First-principles data

At the DFT-r2SCAN level, rhombohedral CeCr4S8 (space group R-3m) shows an occupied S 3p band centre relative to the VBM of -2.96 eV.
According to PBEsol+DMFT at 600 K with a fixed double counting, paramagnetic, Sr3Ni4Zn4 (space group I-43m) has a band gap of the paramagnetic state from DMFT of 0.0 eV, a m*/m_DFT from DMFT of 1.20, a Sommerfeld coefficient γ per formula unit from DMFT of 26.5 mJ/(mol K²), a largest equal-time local moment ⟨m_z²⟩^(1/2) from dynamical mean-field theory (DMFT) of 0.91 μ_B and a maximum persistent local moment μ_loc (one Cartesian component, paramagnetic DMFT) of 0.10 μ_B.
According to r2SCAN+rVV10, triclinic VP2S6 (space group P1) (at 300 K) has a median free path of the heat carriers of 55 nm, a median heat-carrier speed of 3.0 km/s and a τ_median of heat-conducting phonons of 16 ps.
At the DFT-r2SCAN level, hexagonal Sc3Ru3Sn2Si (space group P-62m) shows an elastic stiffness C11 of 211 GPa, an elastic stiffness C12 of 116 GPa, an elastic stiffness C13 of 89.2 GPa, an elastic stiffness C33 of 197 GPa and an elastic stiffness C44 of 93.6 GPa.
At the r2SCAN+rVV10 level, triclinic C22H16N2O8 (space group P-1) shows an electron effective mass of 8.50 mₑ.
According to DFT-r2SCAN, Ti2Co4GaGe (space group R-3m) has an absorption cross section per unit volume of a small sphere in water from 400 to 700 nm of 5.6 μm²/μm³ and an absorption cross section per unit volume of a small sphere in water from 700 to 1350 nm of 3.1 μm²/μm³.
According to the study of a defect (r2SCAN+rVV10, against HSE06's band edges), a N substitutional on S in orthorhombic Mg2CdSeS2 (space group Cmc21) has a defect formation energy for a midgap Fermi level, minimized over the allowed atomic chemical potentials of 2.02 eV.
At the HSE06 + SOC level, In0.9375Ga0.0625P/In0.4375Al0.5625As on InP(001) shows a barrier height for electrons going from the first layer to the second layer of 0.311 eV, a barrier height for holes going from the first layer to the second layer of -0.148 eV, a calculated Eg(first layer) of 1.365 eV and a calculated Eg(second layer) of 1.528 eV.
At the DFT-HSE06 level, rhombohedral K4La3PrSe8 (space group R-3m) (remark: 4f levels left out) shows a calculated bandgap energy of 2.89 eV.
According to DFT-r2SCAN, orthorhombic ScZrIr (space group Pnma) has an unscreened intraband plasma energy of 2.84 eV, an unscreened plasma energy (minimum over polarisation directions) of 2.28 eV, a first (lowest) plasmon energy of 13.70 eV, a solar absorptance αs (opaque) of 50 %, a fraction of daylight transmitted by a 10-nm-thick film of 28 % and a spectral extent of optical hyperbolicity of 0.00 eV.
At the PET-MAD-S 1.6 (machine-learned potential) level, trigonal Ga2AlN3 (space group P-3m1) shows a second-order elastic constant C44 of 137.7 GPa, a νH of 0.234, a polycrystalline P-wave velocity of 8.605 km/s, a vt (polycrystal) of 5.074 km/s and a θD^el of 805.5 K.
At the DFT-r2SCAN level, cubic Np(BH4)3 (space group Fm-3c) shows a minimum boron–hydrogen bond distance d_min of 1.23 Å and a minimum neptunium–hydrogen bond distance d_min of 2.37 Å.
At the r2SCAN+rVV10 level, triclinic C8H14N4O (space group P-1) shows a minimum hydrogen–nitrogen bond distance d_min of 1.02 Å, a minimum carbon–hydrogen bond distance d_min of 1.09 Å, a minimum carbon–oxygen bond distance d_min of 1.24 Å, a minimum carbon–nitrogen bond distance d_min of 1.28 Å and a first-neighbor distance r(C–C) of 1.49 Å.
According to DFT-HSE06, interstitial H in La3GaO6 (space group Cmc21) has a (+/−) CTL above the VBM of 3.69 eV and a (+/−) CTL below the CBM of 1.79 eV.
According to rVV10, rhombohedral BN (at 6 GPa) has a volume per atom of 8.2 Å³ per atom. As measured, BN (F-43m) at ambient pressure has a volume of 5.91 Å³/atom (diffraction).
According to r2SCAN+rVV10, monoclinic C8H2O4Cl4 (space group P21/c) has a hole effective mass along a of 1.9 mₑ.
At the r2SCAN+rVV10 level, amorphous Ge0.27Si0.22Sb0.12Se0.39 (remark: a learned potential made the glass; this method failed its lab check; its conductivities tend to be low) shows a harmonic (Allen-Feldman) thermal conductivity at 100 K of 0.167 W m-1 K-1, a harmonic (Allen-Feldman) thermal conductivity at 150 K of 0.179 W m-1 K-1, a harmonic (Allen-Feldman) thermal conductivity at 200 K of 0.185 W m-1 K-1, a harmonic (Allen-Feldman) thermal conductivity at 250 K of 0.188 W m-1 K-1, a harmonic (Allen-Feldman) thermal conductivity at 400 K of 0.191 W m-1 K-1 and a harmonic (Allen-Feldman) thermal conductivity at 500 K of 0.192 W m-1 K-1.
According to DFT-r2SCAN, orthorhombic antiperovskite Ca3GeO (space group Pnma) has an averaged Ca self-IFC of 95 N/m, an averaged Ge self-IFC of 66 N/m and an averaged O self-IFC of 119 N/m.
At the r2SCAN shifted to the HSE06 gap level, orthorhombic CsBaZnF6 (space group Imma) shows a long-wavelength limit of the optical refractive index n∞ of 1.65, an ion-clamped dielectric constant of 2.72, a refractive index n (λ = 589 nm) of 1.83, a long-wavelength birefringence of 0.251, an optical anisotropy Δn (589 nm) of 0.511 and a photon energy hν at the 1 per micron onset of direct absorption of 1.78 eV.
At the r2SCAN + SOC level, orthorhombic CrTh2N3 (space group Immm) shows a μ_orb of Cr (spins ∥ [−0.02 1 0]) of -0.037 μ_B and a Cr orbital moment for magnetization along the c axis of -0.024 μ_B.
At the r2SCAN+U level, Fr2KMo3F12 (space group R-3m) shows a depth of the other spin channel's band edge below the valence band maximum of 0.32 eV and an E_CBM(opposite spin) − E_CBM of 0.12 eV.
At the DFT-HSE06 level, Cl on S's site in RbPt2S3 (space group R-3m) shows a (+/0) CTL above the VBM of 1.15 eV, a donor ionization energy (+/0) of 1.02 eV, an acceptor ionization energy (0/−) of 1.83 eV and a (0/−) CTL below the CBM of 0.34 eV.
According to r2SCAN+rVV10, triclinic C14H17BrCl2N2S (space group P-1) has a minimum hydrogen–nitrogen bond distance d_min of 1.02 Å, a minimum carbon–hydrogen bond distance d_min of 1.08 Å, a minimum carbon–nitrogen bond distance d_min of 1.33 Å, a first-neighbor distance r(C–C) of 1.36 Å, a minimum carbon–sulfur bond distance d_min of 1.71 Å and a minimum carbon–chlorine bond distance d_min of 1.73 Å.
At the SevenNet-l3i5+D3(BJ) (machine-learned potential) level, Li2TiCl6 (space group R-3) shows a lowest optical phonon frequency at Γ (imaginary shown as negative) of 97.97 cm-1.